First-principles data

[r2SCAN meta-GGA] hR24-WB3 (space group R-3m): E_form = -0.31 eV per atom
[GGA-PBEsol] InAu2Sb (space group P-6m2): E_form = -0.17 eV per atom
[r2SCAN meta-GGA] Y3GeC (space group Cmcm): E_form = -0.70 eV per atom
[r2SCAN meta-GGA] Y2Zr2Ir4AlGa (space group C222): E_form = -0.90 eV per atom
[r2SCAN+D3(BJ)-ATM] monoclinic copper germanium sulfide: E_form = -0.47 eV per atom; vs lab value: formation enthalpy = -213.7 kJ/mol (298 K, EMF with Cu4RbCl3I2 solid electrolyte)
[DFT-LDA] Cs3Rb5Te4 (space group Pm) (remark: doubtful: it includes the strain energy of another functional's geometry): E_form = -1.00 eV per atom
[PET-OMat (a learned potential that was trained on PBE), at its own relaxed structure and not DFT's] B2 LaMg: E_form = -0.11 eV per atom; vs lab value: formation enthalpy = -17.991 kJ/mol (298 K)
[optB88-vdW] ReWCr10 (space group C2/m) (remark: doubtful: it includes the strain energy of another functional's geometry): E_form = 0.09 eV per atom
[r2SCAN meta-GGA] HfZr7 (space group Immm): E_form = 0.03 eV per atom
[r2SCAN meta-GGA] ScFeGa2 (space group Pnma): E_form = -0.43 eV per atom
[r2SCAN+U+rVV10] V3Si2O5(OH)4 (space group P31m): E_form = -2.14 eV per atom
[r2SCAN meta-GGA] Ca2ScPt4Si3 (space group P-4m2): E_form = -1.07 eV per atom